DFT results

cubic W (tungsten) in Pm3̄n, no. 223, dilute-limit Sr incorporation
functional: DFT (r2SCAN)
remark: it replaces W
heat of solution ΔH_sol from the pure element: 6.50 eV
solute-induced volume change: 8.5 Å³ per solute atom
maximum binding energy between the solute and a neighbouring vacancy: 3.31 eV

I4/mcm CoSn2(100) on P63mc AlN(0001)B, fit 2
functional: r2SCAN+rVV10
remark: this method failed a lab check: work of separation
W_sep: 1.90 J/m^2

B2 lead sulfide
functional: HSE06 + spin-orbit coupling
thermopower of the undoped material at 300 K assuming DOS-proportional scattering: -22 μV/K
thermopower of the undoped material at 600 K assuming DOS-proportional scattering: -74 μV/K
thermopower of the undoped material at 900 K assuming DOS-proportional scattering: -76 μV/K

monoclinic Mg(NH₃)₂Cl₂ (magnesium chloride diammoniate) in C2/m, no. 12, oxygen incorporated on the chlorine sublattice
functional: hybrid DFT (HSE06)
remark: The perfect crystal gains by a distortion that a defect or a carrier set off in another calculation, so it is probably unstable at 0 K, and these numbers are for the undistorted form
charge-state transition level (+/0) referenced to the VBM: 1.51 eV
charge-state transition level (+/0) under the CBM: 4.86 eV
charge-state transition level (0/-) referenced to the VBM: 2.82 eV
charge-state transition level (0/-) under the CBM: 3.55 eV

hexagonal PdScSi in P6̄2m, no. 189
functional: DFT (r2SCAN)
computed bandgap energy: 0.00 eV
expt.: PdScSi (Pnma): band gap 0 eV (a metal, no gap)

FeRuRhGe in F-43m
functional: SevenNet-0 (machine-learned potential)
average volume per atom: 13.7 Å³/atom

tetragonal Al₂Ga₂La in I4/mmm, no. 139
functional: DFT (r2SCAN)
bulk modulus: 78 GPa

rhombohedral Cu₁₂BaSi₆ in R3̄m, no. 166
functional: DFT (r2SCAN)
unscreened plasma frequency: 3.15 eV
root-mean-square Fermi velocity: 4.46 ×10⁵ m/s
λ × ρ_0: 24.3 ×10⁻¹⁶ Ω m²

monoclinic Ag₂BaSiTe₂S₂ in C2, no. 5
functional: r2SCAN+rVV10
nearest-neighbour Si–S distance: 2.13 Å
nearest-neighbour Ag–S distance: 2.51 Å
nearest-neighbour Si–Te distance: 2.51 Å
nearest-neighbour Ba–S distance: 3.27 Å

VCuAs in P4/nmm
functional: PBEsol+DMFT
computed bandgap energy: 0.00 eV

rhombohedral Zn₇Hf₆ in R3̄m, no. 166
functional: hybrid DFT (HSE06)
DOS near E_F (about ±0.4 eV): 0.591 states/eV per atom

monoclinic Sn₂PdAg₅Mg₄ in Cm, no. 8
functional: DFT (PBEsol)
remark: doubtful: the reference from which the result counts may be unsound
enthalpy of mixing ΔH_mix from the P3̄m1 end members Mg₂Pd₃Sn and Mg₂Ag₃Sn: -11.34 meV per atom

Ba2Ni7F18 in P-1, at 300 K
functional: r2SCAN+U
Λ_median of heat-carrying phonons: 32 nm
median group velocity of heat-carrying phonons: 2.5 km s⁻¹
median heat-carrier lifetime: 9.9 ps

tetragonal ordered W₁.₅Mo₀.₅Ru in P4/mmm, no. 123
functional: HSE12s
lowest Γ-point phonon frequency excluding acoustic modes (imaginary reported as negative): -102.0 cm⁻¹

Pt3Ga2 in P63/mmc
functional: DFT (r2SCAN)
volume-normalized absorption cross section of a small nanosphere in water (400–700 nm): 11 μm²/μm³
volume-normalized absorption cross section of a small nanosphere in water (700–1350 nm): 4.9 μm²/μm³

NaTeBr4 in Cccm
functional: r2SCAN+rVV10
density of states at the Fermi energy including spin-orbit interaction: 0.13 per eV per atom

monoclinic YNa₂SbTe₄ in P2/m, no. 10
functional: GW (G0W0 from r2SCAN)
computed E_g^dir: 1.884 eV

tetragonal CsS₂ in I4̄2d, no. 122
functional: r2SCAN+rVV10
basal-plane hole effective mass: 8.3 m_e
c-axis hole mass m_h,c: 2.4 m_e

monoclinic ordered In₂Te₀.₅S₀.₅ in C2/m, no. 12
functional: BLYP
E_form: -0.37 eV per atom

orthorhombic AuCs₄I₃ in Cmmm, no. 65
functional: r2SCAN+rVV10
average net Bader charge per Cs atom: 0.81 e
average net Bader charge per Au atom: -0.80 e
average net Bader charge per I atom: -0.81 e

3R-molybdenum ditelluride, hole carriers
functional: r2SCAN + spin-orbit coupling
remark: The undoped crystal's own electrons and holes change the coefficient by 10 μV/K or more up to 10¹⁹ per cm³ at 900 K, and the second set's often at heavier doping and lower temperature too. Those values hang on the gap, and on giving electrons and holes the same relaxation time. r2SCAN usually makes a gap too narrow. HSE06 gives these bands a gap of 1.18 eV
Seebeck coefficient (1e+18 cm⁻³ doping, 300 K): 589 μV/K
Seebeck coefficient (1e+19 cm⁻³ doping, 300 K): 393 μV/K
Seebeck coefficient (1e+20 cm⁻³ doping, 300 K): 212 μV/K
Seebeck coefficient (1e+21 cm⁻³ doping, 300 K): 70 μV/K

KAc2CuO5 in P4/mbm
functional: DFT (r2SCAN)
nearest-neighbour Cu–O distance: 1.83 Å
nearest-neighbour Ac–O distance: 2.48 Å
nearest-neighbour K–O distance: 2.86 Å

cubic KNiCl₃ (potassium nickel trichloride) in Pm3̄m, no. 221, constrained to the KHgCl₃ lattice
functional: DFT (r2SCAN)
bulk modulus: 10 GPa

orthorhombic CuBa₂Sb₃ in Fmmm, no. 69
functional: r2SCAN+rVV10
volume-normalized absorption cross section of a small nanosphere in water (400–700 nm): 16 μm²/μm³
volume-normalized absorption cross section of a small nanosphere in water (700–1350 nm): 5.0 μm²/μm³